crystal & symmetry & case & theory & cell volume per atom [Å3/atom] & experimental value \\
\hline
HgZnPd10 & No. 12 & - & HISS & 15.2 & - \\
GaZnTiZr & No. 22 & - & DFT (PBEsol) & 16.5 & - \\
MoGe3P5 & P-3m1 & - & r²SCAN+rVV10 & 19.9 & - \\
Ba2TbOsO6 & Fm-3m & - & DFT (r2SCAN) & 14.8 & - \\
ZnCd5Se5Te & No. 25 & - & DFT (PBEsol) & 28.2 & - \\
Al4Ti3Ru & No. 123 & - & DFT (r2SCAN) & 15.4 & - \\
Sr2Au3Ge & R-3m & +0.75% biaxial strain in the (0001) plane & DFT (r2SCAN) & 22.9 & - \\
Au3Ho & No. 59 & - & rev-vdW-DF2 & 19.5 & volume = 19.13 Å³/atom (diffraction) \\
Zn9NiMn2 & No. 2 & - & DFT (r2SCAN) & 13.6 & - \\
C22H10F8 & No. 14 & - & r²SCAN+rVV10 & 9.9 & - \\
CsGdSe4 & P4/nbm & - & r²SCAN+rVV10 & 29.5 & - \\
Ti3VC3 & Cmcm & - & DFT (r2SCAN) & 11.2 & - \\
BiInO3 & Pnma & - & DFT (r2SCAN) & 13.7 & volume = 13.99 Å³/atom (diffraction) \\
Cu2VO7As & No. 8 & - & r²SCAN+U & 12.4 & - \\
Zn2Mg10La & No. 69 & - & DFT (r2SCAN) & 22.2 & - \\
PdCoSr2O4 & No. 139 & - & hybrid DFT (HSE06) & 13.7 & - \\